According to r²SCAN+rVV10, Ta3Te2 (Cmme) has a net spin moment of 0.0 μ_B/atom.

At the r²SCAN level, Ni2ZnO4 (#227) shows a ρ_calc of 6.00 g/cm3, an energy above the lowest-energy combination of other phases of 15 meV per atom, a cohesive energy of 4.42 eV per atom and a N(E_F) of 0.58 per eV per atom.

According to r²SCAN, SrMnGe (P4/nmm) has a shear modulus G of 36 GPa and an E of 86 GPa.

According to r²SCAN, Pb4Cs2O7 (#147) has a ρ_calc of 7.28 g/cm3, an energy above the lowest-energy combination of other phases of 106 meV per atom and a cohesive energy of 3.62 eV per atom.

As measured, Cr2S3 (phase not stated) has a density of 3.8 g/cm³ and a cohesive energy of 4.05 eV per atom (heats of formation). At the r²SCAN level, Cr2S3 (#60) shows a ρ_calc of 4.00 g/cm3 and a cohesive energy of 4.17 eV per atom.

According to MACE-MPA-0 (machine-learned potential), NbTaHfN3 (#107) (remark: without LO-TO splitting) has a highest-frequency Γ mode without LO–TO splitting of 561 1/cm.

According to r²SCAN, Ta2ThZnO8 (#3) has a net spin moment of 0.0 μ_B/atom.

According to r²SCAN, BeF2 (#82) has a net spin moment of 0.0 μ_B/atom.

At the r²SCAN0 level, CsBF4 (#216) shows a net spin moment of 0.0 μ_B/atom.

At the r²SCAN level, Fe3Cu3Sr2O8 (#147) (remark: the magnetic order is undecided) shows a net spin moment of 0.3 μ_B/atom.

According to r²SCAN+rVV10, AlCu3K3F12 (#166) (remark: the magnetic order is undecided) has a net spin moment of 0.1 μ_B/atom.

According to r²SCAN, CeCrB4 (Cmmm) has a site magnetic moment (max.) of 1.60 μ_B, a magnetisation μ_0M of 0.00 T, an unsigned degree of spin polarisation at E_F of 0.0 % and a ferromagnetic stabilization energy relative to the lowest competing magnetic order of -17 meV per magnetic atom.

At the r²SCAN+rVV10 level, Sn3Nd2Sb5 (#139) shows a volume of 31 Å³/atom.

At the GGA-PBE level, SrGaGeH (P3m1) shows a volume of 20 Å³/atom.

According to GGA-PBE, Y4B3C13 (#6) has a ρ_calc of 4.51 g/cm3, an energy above the lowest-energy combination of other phases of 94 meV per atom, a cohesive energy of 7.07 eV per atom and a N(E_F) of 0.14 per eV per atom.

According to r²SCAN+rVV10, SnSrNa2S4 (#121) has a net spin moment of 0.0 μ_B/atom.

At the GGA-PBEsol level, Sb substituting for Si (10-fold site) in Ta5Si3 (Fmmm) (1 in 12) shows a substitution energy E_sub of 1.8 eV.

Experimentally, Ge (Fd-3m) has a bulk modulus of 75 GPa (diamond, 300 K). According to GGA-PBE, diamond-cubic Ge (#227) has a B_0 of 60 GPa.

At the r²SCAN level, Tc2YSi2 (#139) (remark: the magnetic order is undecided) shows a site magnetic moment (max.) of 0.23 μ_B, a magnetisation μ_0M of 0.07 T, an unsigned degree of spin polarisation at E_F of 24 % and a ferromagnetic stabilization energy relative to the lowest competing magnetic order of 1 meV per magnetic atom.

At the r²SCAN+D4 level, AgIF2 (R-3m) shows an E_form of -0.9 eV per atom.

Experimentally, MoLa2O6 (I-42m) has a volume of 14.85 Å³/atom (diffraction). According to r²SCAN, MoLa2O6 (#142) has a volume of 15 Å³/atom.

As measured, Ir3Nb (Pm-3m) has a density of 18.8 g/cm³ (L12). According to GGA-PBE, Cu3Au-type Ir3Nb has a ρ_calc of 18.44 g/cm3, an energy above the lowest-energy combination of other phases of 10 meV per atom, a cohesive energy of 7.87 eV per atom and a N(E_F) of 0.36 per eV per atom.

According to HSE06@PBE, the (110) surface of Pb2SSe (#123) (t_film = 12.0 Å) has a VBM depth below vacuum of 4.6 eV.

In the lab, V2O5 (Pmmn) shows a volume of 12.80 Å³/atom (292 K, diffraction). At the r²SCAN level, V2O5 (P21) shows a volume of 10 Å³/atom.